DFT results

[DFT (r2SCAN)] intermetallic Zr2Ta3Mo [#166]: real part of the dielectric function at 633 nm = 4.2, optical dielectric constant (imaginary part, 633 nm) = 29
[r2SCAN+rVV10] GaAl3N3Sb [#156]: density of electronic states g(E) within roughly 0.2 eV on either side of the Fermi level = 0.126 states/eV per atom
[DFT (PBEsol)] Cd2Sc3InO8 (cadmium scandium indium oxide) [#166], -1.2% (0001) biaxial strain: lowest optical-branch frequency at the BZ center (negative for an imaginary mode) = 100.1 cm^-1, direction-averaged optical dielectric constant = 4.645, direction-averaged n(0) = 2.155, birefringence Δn (n_e − n_o) = 0.035
[HSE06+D3] Hf3Pt2Se10 (hafnium platinum selenide) [#12], nanosheet, 1-layer slab: surface electron affinity = 4.39 eV
[DFT (r2SCAN)] intermetallic TaNb12Sn3 [#47]: Ta-site V_zz = -3.92 ×10²¹ V/m², quadrupole asymmetry parameter for tantalum = 0.32, magnitude of the Ta quadrupole coupling constant = 300 MHz, Ta NQR frequency ν_NQR (highest line) = 63.6 MHz
[DFT (r2SCAN)] SrCoO2Br [#63]: average cobalt spin moment with its induced spin polarisation included = 1.91 μB
[r2SCAN+U and HSE06] NiRhF4 (nickel rhodium fluoride) [#2]: ε(0) = 6.3
[r2SCAN+rVV10] intermetallic Sr2MgIr [#160]: reflectivity (450 nm) = 50 %, reflectivity (550 nm) = 46 %, reflectivity (633 nm) = 54 %, reflectivity (650 nm) = 53 %
[DFT (r2SCAN)] BaPr2ZnO5 (barium praseodymium zinc oxide) [#140]: Fröhlich coupling constant α for electrons = 2.61, E_b (electron polaron) = 150 meV, polaronic electron mass = 1.3 m0, Fröhlich polaron coupling constant for holes = 3.37, h⁺ polaron binding energy = 197 meV, polaron effective mass m_p* (holes) = 3.2 m0
[hybrid DFT (HSE06)] Ba3In2As3P [#5], at p = 3 GPa (remark: without LO-TO splitting): highest phonon wavenumber at q = 0 (without LO–TO splitting) = 323 cm^-1
[r2SCAN with HSE06 band edges] Cu2WO4 (copper tungsten oxide) [#2], substitutional chlorine impurity at the oxygen site (ClO), 2i site, fractional coordinates 0.49, 0.45, 0.66, growth regime where this defect forms most readily: E_form (E_F at midgap) = 2.04 eV
[DFT (r2SCAN)] Pr2AlNiO6 [R-3]: average volume per atom = 10.9 Å^3/atom
[DFT (r2SCAN)] KAsP2O8 [#147]: formation energy per atom = -2.06 eV/atom
[r2SCAN+U] LiMnO2 [Pmmn]: formation energy per atom = -2.17 eV/atom [measured: formation enthalpy -2.175 eV/atom (powder, 300 K)]
[DFT (r2SCAN)] intermetallic Y2ThNi9 [#166] (remark: the magnetic order is undecided): magnetization M = 0.08 μB/atom
[DFT (r2SCAN)] CsSrNp2O7 (cesium strontium neptunium oxide) [#123]: magnetization M = 0.09 μB/atom